Simulation summary

Within r2SCAN+rVV10, BiAlTe3 (space group P21/m) is found to have a first-neighbor distance r(Al–Te) of 2.54 Å and a first-neighbor distance r(Bi–Te) of 3.03 Å.
zinc blende AlSb was studied in HSE, where its calculated direct gap Eg^dir equals 2.31 eV and its calculated Eg^SOC equals 1.54 eV. Experimentally, it has a smallest direct gap of 2.3 eV and a band gap of 1.65 eV (zincblende).
rhombohedral Ba4CoRe2O12 (space group R-3m, #166) was studied in r2SCAN+U (remark: without LO-TO splitting), where its ω_max(Γ) equals 837 cm⁻¹.
Within r2SCAN+rVV10 with HSE06 band edges, an IrO2(101)/SrGeTeO6(11-20) stack (remark: this method failed a lab check: a barrier's change between two metals on one substrate) is found to have an n-type barrier height of 2.69 eV and a p-type barrier height of 2.56 eV.
the junction between KSbO3 and Ba0.5Pb0.5Hf0.25Ti0.75O3 grown on SrTiO3(001) was studied in a dielectric-dependent hybrid with spin–orbit coupling (remark: this method failed a lab check: barrier for electrons), where its conduction band discontinuity ΔEc (positive if higher in Ba0.5Pb0.5Hf0.25Ti0.75O3) equals 2.362 eV.
Within r2SCAN shifted to the HSE06 gap, orthorhombic Ag3CuSe2 (space group Ibam, #72) is found to have a calculated absorption onset relative to the band gap of 0.65 eV, a direct absorption onset at α = 10 μm⁻¹ of 1.99 eV, a direct absorption coefficient at 589 nm of 14 per μm and a η_max of an ideal 0.5 μm thick solar cell (direct transitions only) of 16.0 %.
Within HSE, rhombohedral CdS (space group R3m, #160) is found to have a calculated direct gap Eg^dir of 2.20 eV and a calculated Eg^SOC of 2.19 eV. Measurements on CdS (P63mc) find a band gap of 2.4 eV (bulk). Measurements on CdS (hexagonal, P63mc) find a band gap of 2.42 eV.
monoclinic Tl2CrNpSe4 (space group P2/m, #10) was studied in r2SCAN+rVV10, where its calculated band gap Eg equals 0.00 eV.